How well do first-principles methods describe La2Mn2O3Se2 (I4/mmm)?

### Néel temperature
| source | value | notes |
|---|---|---|
| lab | 168.1 K | by neutron diffraction, on a powder |
| r²SCAN | 158 K | calculated |

### Lattice constant c
| source | value | notes |
|---|---|---|
| lab | 18.781 Å | powder, 12 K, combined X-ray/neutron Rietveld refinement |
| HSE | 19.16 Å | calculated |
| r²SCAN | 19.15 Å | calculated |

### Band gap
| source | value | notes |
|---|---|---|
| lab | 1.38 eV | optical gap, powder, absorption onset |
| lab | 1.56 eV | optical gap, single crystal, dark exciton |
| HSE | 2.54 eV | calculated |
| M06-2X | 5.86 eV | calculated |
| WC | 0.49 eV | calculated |
| r²SCAN+rVV10 | 1.23 eV | calculated |
| optB86b-vdW | 0.43 eV | calculated |
| TASK | 2.35 eV | calculated |
| r²SCAN | 1.31 eV | calculated |
| PBEsol+DMFT | 3.17 eV | calculated |
| MS2 | 1.06 eV | calculated |
| LAK | 1.54 eV | calculated |
| PBE+U | 1.92 eV | calculated |
| GGA-PBE | 0.46 eV | calculated |
| LDA | 0.53 eV | calculated |